Compound; Space group; Case; Method; Calculated direct band gap [eV]; experiment
rutile TiO₂; P4₂/mnm; -1.5% equibiaxial strain in (110); GW (G0W0 from PBE); 3.332; unstrained TiO2 (rutile, P42/mnm): smallest direct gap 3.2 eV
cubic BAs; -; -2.4% equibiaxial strain in (111); PBE+D2; 2.879; unstrained BAs (zinc blende, F-43m): smallest direct gap 4.12 eV (300 K, spectroscopic ellipsometry)
CuAu-ordered GaAlN₂; P-4m2; -1% equibiaxial strain in (001); GW (G0W0 from PBE); 4.378; -
cubic BaF2; Fm-3m; at 12 GPa; HSE06@PBE; 9.607; BaF2 (fluorite, Fm-3m) at ambient pressure: smallest direct gap 11.0 eV (single crystal, Γ15-Γ1 interband transition, above exciton peak, reflection spectra)
B4 ZnO; -; -; HSE06@PBE; 2.586; band gap 3.3 eV (298 K)
NaGaP₂S₇; C2; -; hybrid DFT (HSE06); 3.103; -
B1 SrS; -; -; PBE+D3; 2.927; smallest direct gap 4.83 eV (NaCl structure, 2 K, at X)
LiBPbO₄; I-4; -; WC; 1.737; -